| crystal | space group | system | method | result | observed |
|---|---|---|---|---|---|
| triclinic B2 Ba2 Fe2 Mg1 O18 P4 | P1, #1 | - | DFT-HSE06 | size of the largest magnetic moment inside any iron atomic sphere 3.41 μB | - |
| C4H11AuBIN2 | P-1 | - | DFT-HSE06 | calculated bandgap 2.56 eV | - |
| tetragonal Co2 Ge2 Lu1 | I4/mmm, #139 | uniaxial ε_[001] = +3%, ε⊥ = 0 | SCAN | DOS within ~0.2 eV of EF 0.378 states/eV per atom | - |
| monoclinic S1 Se3 Si2 | Cm, #8 | sulfur vacancy (VS), under the most favorable growth conditions for the defect | r2SCAN+rVV10 with HSE06 band edges | energy of defect formation with the Fermi level at the gap centre 1.46 eV | - |
| tetragonal yttrium nickel borocarbide | I4/mmm, #139 | - | vdW-DF2 | B0 155 GPa | bulk modulus = 201.6 GPa (single crystal, 77 K, from ultrasonic single-crystal elastic constants) |
| hexagonal Cu2 In3 Mg3 Rh1 | P6̄2m, #189 | - | DFT-r2SCAN | Cu NQCC (absolute value) 3.48 MHz; highest NQR transition frequency for Cu 1.74 MHz; EFG Vzz (In) 7.59 ×10²¹ V/m²; EFG asymmetry parameter η at the In site 0.85; In NQCC (absolute value) 142 MHz; highest NQR transition frequency for In 22.2 MHz | - |
| hexagonal Ag1 As1 Ba1 | P6₃/mmc, #194 | - | r2SCAN and r2SCAN+rVV10 | highest polar LO phonon frequency 184 cm^-1 | - |
| tetragonal Nb1 Pd9 Sn2 | P4/mmm, #123 | 119Sn Mössbauer spectrum | DFT-r2SCAN | isomer shift (IS) at the Sn site relative to CaSnO₃ or SnO₂ 1.65 mm/s; Sn Mössbauer ΔEQ -0.02 mm/s | - |